BaYbCdSbP (space group Cmc21)
functional: r²SCAN+rVV10
states at the Fermi level per eV per atom of its element (P 3p): 0.011

Mn3ScO6 (space group Ia-3, cubic)
functional: Meep, on r²SCAN with the gap of HSE06
wire grid's extinction ratio at 193 nm: 36.9 dB
wire grid's transmittance at 193 nm: 23 %

GaN/a-Tb2Ti2O7 interface
functional: dielectric-dependent PBE0
remark: a learned potential made the glass; 4f levels left out
calculated insulator gap: 5.229 eV

LaFeSn2 (space group P-1, triclinic)
functional: r2SCAN meta-GGA
elastic constant (C44): 32.4 GPa
elastic constant (C55): 40.3 GPa
elastic constant (C66): 32.4 GPa
elastic constant (C14): 1.3 GPa
elastic constant (C15): -1.2 GPa
elastic constant (C16): -1.9 GPa

Ba3Ga2ZrO8 (space group P-3m1, trigonal)
functional: r2SCAN meta-GGA
r2SCAN gap without the coupling: 4.49 eV

TiW5 (151) (space group Cmmm, orthorhombic)
functional: r2SCAN meta-GGA
work function: 4.44 eV

NaLiMgS2 (space group P3m1, trigonal)
functional: DFT (PBEsol)
static dielectric constant: 8.3

YNiGa6 (space group P4/mmm, tetragonal)
functional: r2SCAN meta-GGA
resistivity times mean free path along worst axis: 27.8 ×10⁻¹⁶ Ω m²

Sc4GeO8 (110) (space group C2/m, monoclinic), 8.9 Å thick layer
functional: EV93
surface ionization energy: 5.03 eV

tetragonal CdGeAs2(100) on top of hexagonal AlN(0001)B, fit 2
functional: r²SCAN+rVV10
work of separation: 1.64 J/m²
shortest distance across: 1.92 Å
interface dipole: 1.06 eV

SrFeC (space group P4/nmm, tetragonal)
functional: r²SCAN+rVV10
field gradient Vzz (Sr): -9.56 ×10²¹ V/m²
field gradient's asymmetry (Sr): 0.00
quadrupole coupling size (Sr): 70.5 MHz
highest NQR line (Sr): 11.8 MHz
field gradient Vzz (Fe): 5.69 ×10²¹ V/m²
field gradient's asymmetry (Fe): 0.00

BaCeCuTeS2 (space group Cmcm)
functional: r²SCAN+rVV10
field gradient Vzz (Ba): -4.75 ×10²¹ V/m²
field gradient's asymmetry (Ba): 0.86
quadrupole coupling size (Ba): 27.1 MHz
highest NQR line (Ba): 15.1 MHz
field gradient Vzz (Cu): 1.99 ×10²¹ V/m²
field gradient's asymmetry (Cu): 0.92

Mn2AlCr3Se8 (space group R-3m, rhombohedral)
functional: r²SCAN shifted to the HSE06 gap
refractive index at 589 nm (across c): 3.62
refractive index at 589 nm (along c): 3.63

Sc2FePt3Si4 (space group P-4m2, tetragonal)
functional: r2SCAN meta-GGA
mean field temperature: 431 K
Curie Weiss temperature: -536 K
magnon bandwidth: 151 meV
fastest magnon speed: 83 km/s

La2Ni4IrGe3 (space group P-4m2, tetragonal)
functional: r2SCAN meta-GGA
resistivity times mean free path along worst axis: 39.5 ×10⁻¹⁶ Ω m²
spin polarisation of current: 24 %

Ga3AlP3As (space group Cm, monoclinic)
functional: HSE06 hybrid DFT
calculated smallest direct gap: 2.360 eV

Ta2WMo6 (space group C2/m), +2% uniaxial strain along [001], other dimensions held
functional: DFT (PBEsol)
density of states within about 0.2 eV of the Fermi level: 0.499 states/eV per atom
energy relative to the unstrained cell: 8.325 meV/atom
uniaxial stress, positive in tension: 8.216 GPa

Sr3Al3TaSi2O14 (space group P321, trigonal)
functional: r2SCAN meta-GGA
bulk modulus: 109 GPa

actinium oxide (space group P-3m1, trigonal)
functional: HSE06 hybrid DFT
calculated least direct gap: 5.21 eV
calculated band gap with spin-orbit coupling: 4.80 eV

Sc3Ti5P8 (space group R-3m, rhombohedral)
functional: r2SCAN meta-GGA
volume: 16.6 Å³/atom

perovskite CdVO3
functional: r²SCAN+U
distance to the next valence band of its spin: 0.00 eV

ScGa(BO3)2 (01-12) (space group R-3, rhombohedral), terminated by BO over 2 O, from the bulk band edges
functional: HSE06 hybrid DFT
surface electron affinity: 2.84 eV

wurtzite InAs (space group P63mc), -3% biaxial strain in the (0001) plane
functional: GFN1-xTB (tight binding)
volume: 27.1 Å³/atom
measured: unstrained InAs (F-43m): volume 27.79 Å³/atom (diffraction)

C6H4N10S2Zn (space group C2/c, monoclinic), positive charge carriers (holes)
functional: HSE06+SOC
remark: The holes are so heavy that they may hop rather than move in bands, which the calculation assumes
Seebeck coefficient at 900 K (doping 1e+18 per cm³): 818 μV/K
Seebeck coefficient at 900 K (doping 1e+19 per cm³): 619 μV/K
Seebeck coefficient at 900 K (doping 1e+20 per cm³): 421 μV/K
Seebeck coefficient at 900 K (doping 1e+21 per cm³): 220 μV/K

AgScTiS4 (space group Imma, orthorhombic)
functional: r2SCAN meta-GGA
formation energy: -1.47 eV/atom

titanium diselenide (space group P6_3mc, hexagonal), +1.6% biaxial strain parallel to (0001), zero out-of-plane strain
functional: DFT-LDA
density of states within about 0.2 eV of the Fermi level: 0.366 states/eV per atom
energy relative to the unstrained cell: 3.246 meV/atom
mean in-plane stress, positive in tension: 2.134 GPa

monolayer GaSe on Mo(110)
functional: r²SCAN+rVV10
unrelaxed work of separation: 1.333 J/m²
spacing: 2.401 Å
work function of the contact: 4.651 eV
change of vacuum level on adding the sheet: -0.319 eV

monoclinic TiO(001) on top of orthorhombic ZnGeN2(010)
functional: r²SCAN+rVV10
remark: this method failed a lab check: work of separation
work of separation: 2.91 J/m²

La2Cu3Ga4Ge (space group P-4m2, tetragonal)
functional: r2SCAN meta-GGA
reflectance (450 nm): 54 %
reflectance (550 nm): 55 %
reflectance (633 nm): 58 %
reflectance (650 nm): 58 %

orthorhombic dichromium boride (111), terminated by Cr over 2 Cr
functional: r2SCAN meta-GGA
moment within spheres of topmost atoms (Cr): 3.01 μB

Ba2HfO4 (space group I4/mmm, tetragonal), niobium incorporated on the hafnium sublattice (Nb_Hf)
functional: r²SCAN with HSE06 band edges
zero phonon line (hole capture at charge 0): 3.82 eV
relaxation energy (hole capture at charge 0): 0.97 eV
mean phonon energy (hole capture at charge 0): 82 meV
lower bound on the Huang Rhys factor (hole capture at charge 0): 11.9
emission peak if radiative (hole capture at charge 0): 2.85 eV

MgHfN2 (space group Pnma, orthorhombic)
functional: r2SCAN meta-GGA
field gradient Vzz (Mg): 0.70 ×10²¹ V/m²
field gradient's asymmetry (Mg): 0.71
quadrupole coupling size (Mg): 3.38 MHz
highest NQR line (Mg): 0.938 MHz
field gradient Vzz (Hf): 6.97 ×10²¹ V/m²
field gradient's asymmetry (Hf): 1